Compound & Space group & Case & Method & Volume [Å³ per atom] & measured \\
\hline
KLi$_{2}$AlF$_{6}$ & C2/m & - & r2SCAN meta-GGA & 13.2 & - \\
BeCdSSe & P3m1 & - & PET-OMat-S (machine-learned potential) & 21.5 & - \\
CoIr$_{2}$Al$_{3}$ & P-3m1 & - & DFT (PBEsol) & 12.8 & - \\
delta-AuSn & P63/mmc & at 6 GPa & MACE-MPA-0 (machine-learned potential) & 22.3 & AuSn (P63/mmc) at ambient pressure: volume 22.35 Å³/atom (diffraction) \\
Mg$_{2}$Mo$_{3}$C & P4$_{1}$32 & - & DFT (PBEsol) & 14.1 & - \\
SrLa & P4/mmm & - & DFT (PBEsol) & 41.3 & - \\
TiMo$_{2}$Sn & P4$_{2}$/mmc & - & r2SCAN meta-GGA & 16.7 & - \\
LuMg$_{2}$B$_{6}$ & P6/mmm & - & r2SCAN meta-GGA & 10.1 & - \\
Rb$_{3}$CuAg$_{2}$P$_{2}$ & C2/m & - & r2SCAN meta-GGA & 27.7 & - \\
TaNi$_{2}$Ir & Cmcm & - & r2SCAN meta-GGA & 13.0 & - \\
MgO & - & - & DFT (PBEsol) & 9.4 & volume 9.31 Å³/atom (296 K, diffraction) \\
LiScCu$_{2}$Sb$_{2}$ & R3m & - & HSE06 hybrid DFT & 19.4 & - \\